First-principles data

Formula	Symmetry	Case	Theory	Drude plasma energy ħω_p [eV]	observed
Hg4H2ClF2	P-1	-	r²SCAN+rVV10, from the optical spectrum	5.02	-
CaYAu2	Fm-3m	wavelength: 633, thickness: 10	PBE, from the optical spectrum	5.85	-
YThP2	R-3m	-	r²SCAN, from the optical spectrum	4.66	-
AgCu2Se2	P-42_1m	-	r²SCAN, from the optical spectrum	2.26	-
Hf2TaN4	C2/m	-	r²SCAN, from the optical spectrum	3.23	-
RbAu	I4_1/amd	-	r²SCAN, from the optical spectrum	3.97	-
SrZnAl	Pnma	-	r²SCAN, from the optical spectrum	3.57	-
SrPd2Cd2	I4/mmm	wavelength: 633, thickness: 10	r²SCAN, from the optical spectrum	4.94	-
LiSb2As	P4/mmm	-	r²SCAN+rVV10, from the optical spectrum	9.19	-
Sr2Ru2Ge	Immm	-	r²SCAN, from the optical spectrum	3.96	-
CaInN	P4/nmm	-	r²SCAN+rVV10, from the optical spectrum	4.77	-
Ta3Si2N6	P-3m1	-	r²SCAN+rVV10, from the optical spectrum	1.62	-
CsMgPo3	Cmcm	-	r²SCAN+rVV10, from the optical spectrum	5.12	-
Hg2ZrCl5	I4/m	-	r²SCAN+D4, from the optical spectrum	2.35	-
KBaPo3	Cmcm	-	r²SCAN+rVV10, from the optical spectrum	4.51	-
PbTa2Te4	R-3m	-	r²SCAN+rVV10, from the optical spectrum	3.26	-
TlTiS2	R-3m	wavelength: 633, thickness: 10	r²SCAN, from the optical spectrum	4.04	-
LiSrPo3	C222_1	-	r²SCAN+rVV10, from the optical spectrum	4.92	-
CaIn2Sn	I4/mmm	-	r²SCAN, from the optical spectrum	6.90	-
LiPtBi	F-43m	wavelength: 633, thickness: 10	r²SCAN, from the optical spectrum	6.49	-
MgAlSb	I4/mmm	wavelength: 532, thickness: 10	r²SCAN, from the optical spectrum	5.93	-
SrPb2Sn	P4/mmm	-	r²SCAN, from the optical spectrum	4.28	-
2H-TaSe2	-	-	r²SCAN, from the optical spectrum	2.92	plasma energy = 0.746 eV (along c, from the spectral weight below 2,000 cm⁻¹, by infrared reflectivity, on a single crystal)
SrTl2In	P4/mmm	-	r²SCAN, from the optical spectrum	7.26	-
ZrICl	P3m1	wavelength: 633, thickness: 10	PBE+D3, from the optical spectrum	2.49	-
Hg2NbS2	Cmc21	-	r²SCAN+rVV10, from the optical spectrum	3.48	-
HfZrN2	R-3m	wavelength: 633, thickness: 10	PBEsol, from the optical spectrum	8.23	-